Computed values

tin vanadium oxide SnVO₄ (Cmmm)
functional: r²SCAN+U
formation energy: -2.19 eV/atom

BaSr₃N₄Cl₂ (P1)
functional: PET-OMAD-S (machine-learned potential)
formation energy: -1.29 eV/atom

PbZn₃S₂Te₂ (R3m)
functional: r²SCAN+SOC
remark: doubtful: it includes the strain energy of another functional's geometry
formation energy: -0.57 eV/atom

lanthanum palladium platinum germanide La₃Pd₂Pt₂Ge₄ (Immm)
functional: r²SCAN
formation energy: -1.06 eV/atom

NbWRuC3 (Cm)
functional: WC
remark: doubtful: it includes the strain energy of another functional's geometry
formation energy: -0.06 eV/atom

LaZn₅ intermetallic (P6/mmm)
functional: r²SCAN
formation energy: -0.35 eV/atom
experiment: formation enthalpy -188.4 kJ/mol (powder, 298 K, solution calorimetry in liquid tin)

BaHgTe2 (Pca21)
functional: r²SCAN+rVV10
formation energy: -1.11 eV/atom

titanium nickel palladium arsenide Ti₃Ni₂Pd₂As₄ (Pm)
functional: r²SCAN
formation energy: -0.74 eV/atom